DFT results

LiAuSn (P63/mmc) / PBEsol with the coupling to phonons / electronic specific heat coefficient γ: 3.09 mJ/(mol K²)
B₂AsSb (P4̄m2) / PET-OMat-S (machine-learned potential) / directionally averaged lattice thermal conductivity κL at 300 K: 252.8 W m⁻¹ K⁻¹ / κL (⊥ c, 300 K): 289.2 W m⁻¹ K⁻¹ / lattice thermal conductivity κL along c at 300 K: 179.9 W m⁻¹ K⁻¹ / average lattice thermal conductivity of the isotopically pure crystal at 300 K: 322.8 W m⁻¹ K⁻¹
cubic potassium borohydride (F4̄3m) / r2SCAN+rVV10 / volumetric mass density: 1.27 g/cm^3 / E_hull (compound itself excluded from the hull): 7 meV atom⁻¹ / cohesive energy of the solid: 3.22 eV/atom; vs observed: density = 1.178 g/cm³ (cubic)
CsLiAg2Po2 (C2/m) / r2SCAN+rVV10 / E_f: -0.58 eV/atom
MnSb₂F₁₂ (P1̄) / a test of r2SCAN+U+rVV10's magnetic order (no splitting calculated) / HSE06 mean altermagnetic band splitting: 0.000 eV
NaTa4O6 (P4/mmm) / r2SCAN+rVV10, from the optical spectrum / ħω_p (Drude): 3.41 eV
ZrTiAl₂ (P4/mmm) / r2SCAN meta-GGA / E_f: -0.46 eV/atom
CrB-type strontium monogermanide / r2SCAN meta-GGA / magnetic moment per atom: 0.00 μ_B/atom
Ni₄Al₄Si (P4̄c2), ISPIN = 1 / r2SCAN meta-GGA / volumetric mass density: 5.11 g/cm^3 / cohesive energy of the solid: 4.52 eV/atom / DOS at the Fermi level: 0.252 per eV per atom
lautite (CuAsS) (Pnma) / HSE06 hybrid DFT / calculated smallest direct gap: 0.95 eV
AcBiFe₂O₆ (Cm) / r2SCAN+rVV10 / magnetic moment per atom: 0.00 μ_B/atom
(100)-oriented TaNbN₂ surface (Imm2), 10.1 Å thick film / DFT-LDA / calculated bandgap: 0.00 eV
Rb7Fe2F11 (C2/m) / r2SCAN+U / E_f: -2.83 eV/atom
Ho₃AlC (Pm3̄m) / r2SCAN meta-GGA / E_f: -0.55 eV/atom
titanium orthosilicate (I4̄m2) / MACE-MPA-0 (machine-learned potential) (remark: doubtful: the cell's symmetry or starting geometry may have kept it from a lower structure) / isotropic shear modulus μ (Hill approximation): 26.73 GPa / Hill Young's modulus EH: 73.93 GPa
alpha-titanium (P6₃/mmc) / r2SCAN meta-GGA / electronic density of states near the Fermi level (within about 0.2 eV): 0.903 states/eV per atom / mean carrier speed at the Fermi energy: 3.017 10⁵ m/s / Drude plasma energy ħω_p averaged over directions: 3.904 eV / ωp (basal plane): 3.839 eV / ħω_p,c: 4.032 eV / directionally averaged resistivity–mean free path product: 12.08 10⁻¹⁶ Ω m²; vs observed: plasma energy = 2.52 eV (Drude fit by eye to infrared optical constants)